Simulation summary

Q: What does PBEsol give for CsZnAs (space group C2/m) (at 1 GPa) (remark: doubtful)?
A: The average ε∞ is 7.799 and the isotropically averaged refractive index n(λ → ∞) is 2.793.

Q: What does r2SCAN+rVV10 give for TaW2Se2S4 (space group P3m1)?
A: The principal EFG component Vzz at the Ta site is -16.9 ×10²¹ V/m², the quadrupole asymmetry parameter for tantalum is 0.00, the Ta quadrupolar coupling magnitude is 1295 MHz and the frequency of the uppermost Ta NQR line is 278 MHz.

Task: estimate the r2SCAN result for Li4Ca2MgSi2N6 (space group C2/m).
Answer: C46 -8.5 GPa

Q: What does PBEsol give for KTlPb2Cl6 (space group R3) (+2% biaxial strain in the (10-10) plane)?
A: The min. optical phonon freq. at Γ (imag. as negative) is 38.63 cm-1, the average ε∞ is 3.872 and the isotropically averaged refractive index n(λ → ∞) is 1.968.

Q: What does r2SCAN+rVV10 give for Ge23As9Se68 glass (at.%) (remark: a learned potential made the glass)?
A: The harmonic heat capacity at 100 K is 0.218 kJ/(kg K), the harmonic heat capacity at 150 K is 0.262 kJ/(kg K), the harmonic heat capacity at 200 K is 0.285 kJ/(kg K), the harmonic heat capacity at 250 K is 0.298 kJ/(kg K), the harmonic heat capacity at 300 K is 0.305 kJ/(kg K) and the harmonic heat capacity at 400 K is 0.313 kJ/(kg K).

Task: estimate the r2SCAN result for Ti5NbMn4 (space group P4/mmm).
Answer: N_3d(EF) of Ti in states/(eV·Ti atom) 0.59, N_4d(EF) of Nb in states/(eV·Nb atom) 0.97 and N_3d(EF) of Mn in states/(eV·Mn atom) 0.86

Task: estimate the r2SCAN result for Ca2Sc2Si2O (space group I4/mmm).
Answer: real relative permittivity (n² − k²) at 633 nm 6.0 and imaginary part of the dielectric function at 633 nm 11

Task: estimate the r2SCAN+rVV10 result for As4S5 (tetraarsenic pentasulfide) (space group P21/m).
Answer: occupation n_4s per As atom 1.8, centroid of the occupied As 4s PDOS (E_VBM = 0) -9.96 eV, occupation n_4p per As atom 2.8, occupation n_3p per S atom 4.4 and centroid of the occupied S 3p PDOS (E_VBM = 0) -2.45 eV

Task: estimate the r2SCAN result for LaNb2Ni9 (space group R-3m).
Answer: g(EF) 0.71 per eV per atom

Task: estimate the PBEsol result for FrK2I2Br (space group Cm) (on the lattice of FrRb2I2Br).
Answer: min. optical phonon freq. at Γ (imag. as negative) 22.01 cm-1, average ε∞ 2.779 and isotropically averaged refractive index n(λ → ∞) 1.667

Task: estimate the r2SCAN+rVV10 result for C4H10O6Zn (zinc acetate dihydrate) (space group C2/c).
Answer: B/G ratio 2.29, longitudinal sound velocity vL 3.84 km/s, shear wave velocity 2.02 km/s, mean sound speed 2.26 km/s, Debye temperature (ΘD) 328 K and minimum lattice thermal conductivity κ_min 1.0 W/(m K)

Task: estimate the r2SCAN+rVV10 result for CdAl2GeN4 (space group Pmn21) (temperature: 300).
Answer: r2SCAN Boltzmann-transport lattice thermal conductivity κl along the best-conducting direction at 300 K 57.85 W/(m K), r2SCAN-BTE orientationally averaged lattice thermal conductivity at 300 K in the isotopically pure limit 55.06 W/(m K), τ_4ph⁻¹/τ_tot⁻¹ for heat-carrying modes (r2SCAN-BTE, T = 300 K) 3.2 %, Λ at κ_cum/κL = 0.5 (r2SCAN phonon BTE, 300 K) 902.5 nm, r2SCAN phonon thermal conductivity in the a direction at 300 K from Boltzmann transport theory 54.56 W/(m K) and κph(300 K) parallel to b from the Peierls–Boltzmann equation at the r²SCAN level 46.12 W/(m K)

Q: What does r2SCAN with HSE06 band edges give for a H interstitial in corundum (aluminum oxide)?
A: The transition level (+/-) above Ev is 5.51 eV and the transition level (+/-) below Ec is 2.59 eV.

Task: estimate the r2SCAN+rVV10 result for Ba2AgAuBi2 (space group P-6m2).
Answer: opaque-surface solar absorptance α_sol 55 %, visible light transmission (VLT) through a 10 nm film 22 %, hyperbolic window width 0.00 eV and mean ε2 over 800–2500 nm (interband only, no Drude term) 8.7

Q: What does SevenNet-l3i5+D3(BJ) (machine-learned potential) give for AgNCO (space group P21/m)?
A: The bulk modulus K is 19 GPa.

Q: What does GW (G0W0 from PBEsol) give for BaAl2Zr2O8 (space group P-3)?
A: The computed lowest direct band-gap energy E_dir is 6.289 eV.

Q: What does r2SCAN give for AgCuHgSiSe4 (space group I-4)?
A: The electron effective mass is 0.07 m_0.

Q: What does r2SCAN give for Ni14CuAs (space group Amm2)?
A: The bulk resistivity times mean free path along the axis where the product is largest is 12.6 ×10⁻¹⁶ Ω m² and the current spin polarization is 39 %.

Q: What does r2SCAN give for VCuZn6 (space group P4/mmm)?
A: The Bader volume averaged over V sites is 12.0 Å3, the Bader volume averaged over Cu sites is 13.3 Å3 and the Bader volume averaged over Zn sites is 14.0 Å3.

Task: estimate the r2SCAN with HSE06 band edges result for Al on the Zr site in ordered Hf0.75Zr0.25O2 (space group P1) (in the growth that favours it most) (remark: further charges may be stable).
Answer: E_form (EF at midgap) 0.86 eV

Task: estimate the r2SCAN result for Mg6GaO8 (space group Fm-3m).
Answer: unscreened intraband plasma energy 1.02 eV, energy of the lowest-lying plasmon 1.17 eV, width of the transparent region above the plasmon frequency 0.00 eV, opaque-surface solar absorptance α_sol 87 %, visible light transmission (VLT) through a 10 nm film 93 % and mean ε2 over 800–2500 nm (interband only, no Drude term) 2.3

Task: estimate the r2SCAN+rVV10 result for Hf0.52Si0.32La0.16O1.4N0.35 glass (remark: a learned potential made the glass; this method failed its lab check; its conductivities tend to be low).
Answer: κAF at 600 K 0.786 W/(m K)

Q: What does r2SCAN give for the (10-11) surface of SrCo2Al9 (space group P6/mmm) (no spin)?
A: The surface energy is 1.49 J m-2.

Q: What does HSE06 give for Ce on the Ti site in O66.67Ti33.33 glass (remark: this method missed its lab check; a learned potential made the glass)?
A: The standard deviation over sites of the vertical charge transition level above the VBM, charge +1 to 0 is 0.11 eV, the standard deviation over sites of the vertical charge transition level above the VBM, charge 0 to -1 is 0.16 eV and the standard deviation over sites of the vertical charge transition level above the VBM, charge -1 to 0 is 0.25 eV.

Task: estimate the r2SCAN result for Ac2IrHg (space group R-3m).
Answer: quadrupole asymmetry parameter for actinium 0.00

Q: What does LAK give for ZnPdNiIn (space group F-43m)?
A: The mean atomic volume is 15.7 Å³ per atom.

Task: estimate the PBEsol ΔSCF, scaled to measurement result for La12Sc8Al11BO48 (space group I-4) (site: La1).
Answer: estimated lowest 4f→5d absorption energy of Ce³⁺ 2.21 eV

Q: What does r2SCAN+rVV10 give for ordered K1.5Na0.5TlCl3 (space group C2/m)?
A: The ΔE(VB1–VB2) is 0.00 eV.

Task: estimate the r2SCAN result for LaYSb2O8 (space group I-4).
Answer: E_hull 69 meV/atom, cohesive energy 5.52 eV/atom, ρ 6.16 g/cm^3 and spin-orbit-corrected formation energy per atom -2.530 eV/atom

Q: What does r2SCAN+rVV10 give for CaZnSbH (space group P4/nmm)?
A: The bulk modulus K is 48 GPa.

Task: estimate the r2SCAN+rVV10 result for Au2Bi2Sb (space group R-3m).
Answer: dNN(Au–Sb) 2.85 Å and dNN(Au–Bi) 2.90 Å

Task: estimate the r2SCAN+U result for K3PuO4(OH)2·2H2O (space group P21/c).
Answer: Pu-projected spin moment magnitude from a calculation with spin-orbit coupling 0.96 μ_B and net spin moment μS from a spin-orbit calculation 0.95 μB per formula unit